tetragonal γ-lithium metaaluminate | SCAN | lattice constant a: 5.152 Å | lattice constant c: 6.232 Å; vs lab value: a = 5.169, c = 6.268 Å (γ)
antiferroelectric potassium cyanide | rev-vdW-DF2 | lattice constant a: 4.156 Å | lattice constant b: 6.063 Å | lattice constant c: 5.296 Å; vs lab value: a = 4.187 Å (45 K, time-of-flight neutron powder diffraction, on the paper's own axes)
Ni₃InSnS₂ (space group R3̄m, no. 166) | DFT (r2SCAN) | lattice constant a: 5.396 Å | lattice constant c: 13.34 Å
yttrium tetraboride (YB₄) (space group P4/mbm, no. 127) | vdW-DF2 | lattice constant a: 7.155 Å | lattice constant c: 4.071 Å; vs lab value: a = 7.09, c = 4.01 Å (tetragonal D1e)
CsErS2 (space group R-3m) | DFT (PBEsol) | lattice constant a: 4.039 Å | lattice constant c: 23.54 Å | density: 5.457 g/cm³ | mean distance to the nearest neighbour: 2.901 Å | shortest distance from Cs to its first shell of neighbours: 3.427 Å | longest distance from Cs to its first shell of neighbours: 3.427 Å; vs lab value: a = 4.039, c = 24.017 Å
BaSr₃Pd (space group Pm3̄m, no. 221), Ag_{Pd}, 25% Ag | DFT (r2SCAN) | lattice constant a: 6.201 Å | mean distance from the doped site to its 6 nearest neighbours: 3.192 Å | change in volume per atom: 2.289 %
B11 TiAg (space group P4/nmm) | hybrid DFT (HSE06) | lattice constant a: 2.906 Å | lattice constant c: 8.180 Å; vs lab value: a = 2.903 Å
Zr₄CoNi₃ (space group Pmm2, no. 25), Y_{Zr} (next to 4 Co and 3 Ni), 1 in 16 | DFT (r2SCAN) | lattice constant a: 3.273 Å | lattice constant b: 4.080 Å | lattice constant c: 9.922 Å | mean distance from the doped site to its 7 nearest neighbours: 2.799 Å | change in volume per atom: 1.090 %
Hf₃Br₂Cl₄ (space group P3m1, no. 156), -2.25% biaxial strain in the (0001) plane | HSE06+D3 | lattice constant a: 3.280 Å | lattice constant c: 20.89 Å | density: 7.145 g/cm³ | mean distance to the nearest neighbour: 2.595 Å | shortest distance from Br to its first shell of neighbours: 2.676 Å | longest distance from Br to its first shell of neighbours: 2.676 Å
CsCl-type caesium auride (space group Pm3̄m, no. 221) | DFT (r2SCAN) | lattice constant a: 4.279 Å; vs lab value: a = 4.262 Å (diffraction)
β-indium(II) selenide, B_{Se}, 1 in 16 | r2SCAN+rVV10 | lattice constant a: 4.015 Å | lattice constant c: 16.82 Å | mean distance from the doped site to its 3 nearest neighbours: 2.272 Å | change in volume per atom: -1.184 %
In₂SbGaAlAs₅ (space group Cm, no. 8) | DFT (r2SCAN) | lattice constant a: 21.13 Å | lattice constant b: 4.180 Å | lattice constant c: 6.174 Å | density: 5.099 g/cm³ | mean distance to the nearest neighbour: 2.515 Å | β of the conventional cell: 100.7 °
WPtCu (space group P4/nmm, no. 129) | DFT (r2SCAN) | lattice constant a: 2.751 Å | lattice constant c: 11.24 Å | density: 17.27 g/cm³ | mean distance to the nearest neighbour: 2.630 Å | shortest distance from W to its first shell of neighbours: 2.729 Å | longest distance from W to its first shell of neighbours: 2.920 Å
metallic silver (Ag) | hybrid DFT (HSE06) | lattice constant a: 4.140 Å; vs lab value: a = 4.08 Å (photographic X-ray diffraction)
NdY3S6 (space group P21/m) | DFT (PBEsol) | lattice constant a: 10.92 Å | lattice constant b: 3.934 Å | lattice constant c: 11.20 Å | density: 4.399 g/cm³ | mean distance to the nearest neighbour: 2.707 Å | β of the conventional cell: 108.7 °
ScInS₂ (space group R3m, no. 160) | DFT (PBEsol) | lattice constant a: 3.666 Å | lattice constant c: 22.23 Å | density: 4.311 g/cm³ | mean distance to the nearest neighbour: 2.692 Å
Rb₂AgVS₄ (space group Fddd, no. 70) | BLYP | lattice constant a: 6.001 Å | lattice constant b: 14.149 Å | lattice constant c: 24.353 Å; vs lab value: a = 5.82, b = 13.359, c = 23.184 Å (diffraction, on the paper's own axes)
LaCuOTe (space group P4/nmm) | revPBE | lattice constant a: 4.217 Å | lattice constant c: 9.551 Å; vs lab value: a = 4.181, c = 9.342 Å (Rietveld refinement of powder diffraction)
MoFeIr₂ (space group P4/mmm, no. 123), -2.4% uniaxial strain along [001] | DFT (r2SCAN) | lattice constant a: 3.808 Å | lattice constant c: 3.683 Å | density: 16.67 g/cm³ | mean distance to the nearest neighbour: 2.649 Å | shortest distance from Mo to its first shell of neighbours: 2.649 Å | longest distance from Mo to its first shell of neighbours: 2.693 Å
CaAgSb (space group Pnma, no. 62), +1% biaxial strain in the (001) plane | hybrid DFT (HSE06) | lattice constant a: 7.804 Å | lattice constant b: 4.648 Å | lattice constant c: 8.427 Å | density: 5.861 g/cm³ | mean distance to the nearest neighbour: 2.976 Å | shortest distance from Sb to its first shell of neighbours: 2.864 Å; vs lab value: CaAgSb (Pnma): a = 7.708, b = 4.59, c = 8.393 Å (diffraction, on the paper's own axes)
Ru₃Ga₂B₂ (space group Cmmm, no. 65), +3.6% uniaxial strain along [001] | DFT (r2SCAN) | lattice constant a: 3.012 Å | lattice constant b: 17.54 Å | lattice constant c: 3.020 Å | density: 9.664 g/cm³ | mean distance to the nearest neighbour: 2.238 Å | shortest distance from Ru to its first shell of neighbours: 2.276 Å
LiNbO3-type zinc tin trioxide, +3% uniaxial strain along [1-100] | DFT (r2SCAN) | lattice constant a: 5.375 Å | lattice constant c: 13.90 Å | density: 6.788 g/cm³ | mean distance to the nearest neighbour: 2.005 Å | shortest distance from Sn to its first shell of neighbours: 2.032 Å | longest distance from Sn to its first shell of neighbours: 2.129 Å; vs lab value: unstrained ZnSnO3 (R3c): a = 5.262, c = 14.003 Å (powder)
RbSr₂O₆I (space group R3̄, no. 148), Te_{I}, 1 in 4 | DFT (r2SCAN) | lattice constant a: 6.310 Å | lattice constant c: 14.48 Å | mean distance from the doped site to its 6 nearest neighbours: 1.922 Å | change in volume per atom: 0.725 %
MgPd2Cu (space group Fm-3m) | DFT (r2SCAN) | lattice constant a: 6.104 Å | density: 8.781 g/cm³ | mean distance to the nearest neighbour: 2.643 Å
Y₃Cu₄Si₄ (space group C2/m, no. 12), Lu_{Y} (12-fold site), 1 in 9 | DFT (PBEsol) | lattice constant a: 7.651 Å | lattice constant b: 13.50 Å | lattice constant c: 4.083 Å | mean distance from the doped site to its 12 nearest neighbours: 2.915 Å | change in volume per atom: -0.544 %
Cs₂Cd₃Te₄ (space group Ibam, no. 72) | DFT (PBEsol) | lattice constant a: 6.691 Å | lattice constant b: 13.129 Å | lattice constant c: 15.290 Å; vs lab value: a = 6.667, b = 13.01, c = 15.39 Å (diffraction, on the paper's own axes)
barium silicide (BaSi₂) (space group P4₃32, no. 212), Be_{Si}, 12.5% Be | DFT (r2SCAN) | lattice constant a: 6.701 Å | mean distance from the doped site to its 3 nearest neighbours: 2.352 Å | change in volume per atom: -1.721 %
MnFe₃ (space group R3̄m, no. 166), +1.2% uniaxial strain along [0001] | DFT (PBEsol) | lattice constant a: 7.862 Å | lattice constant c: 2.418 Å | density: 8.563 g/cm³ | mean distance to the nearest neighbour: 2.408 Å | shortest distance from Fe to its first shell of neighbours: 2.408 Å | longest distance from Fe to its first shell of neighbours: 2.418 Å
C6H14F2N2O10Sn2 (space group P-1) | r2SCAN+rVV10 | lattice constant a: 5.919 Å | lattice constant b: 7.511 Å | lattice constant c: 8.039 Å | density: 2.711 g/cm³ | mean distance to the nearest neighbour: 1.201 Å | shortest distance from O to its first shell of neighbours: 0.967 Å; vs lab value: a = 6.045, b = 7.704, c = 8.025 Å (crystal structure determination, on the paper's own axes)
Lu2SSe2 (space group Immm), +1% uniaxial strain along [001] | DFT (r2SCAN) | lattice constant a: 3.885 Å | lattice constant b: 5.559 Å | lattice constant c: 12.13 Å | density: 6.843 g/cm³ | mean distance to the nearest neighbour: 2.741 Å | shortest distance from Lu to its first shell of neighbours: 2.711 Å
PoS₂ (space group Fm3̄m, no. 225) | DFT (r2SCAN) | lattice constant a: 6.646 Å | density: 6.180 g/cm³ | mean distance to the nearest neighbour: 2.878 Å | mean distance from S to its 4 nearest neighbours: 2.878 Å
chalcopyrite AGS | DFT (PBEsol) | lattice constant a: 5.668 Å | lattice constant c: 10.58 Å | density: 4.725 g/cm³ | mean distance to the nearest neighbour: 2.356 Å | mean distance from Ag to its 4 nearest neighbours: 2.501 Å; vs lab value: a = 5.755, c = 10.28 Å (chalcopyrite, 298 K), density 4.72 g/cm³ (chalcopyrite, X-ray)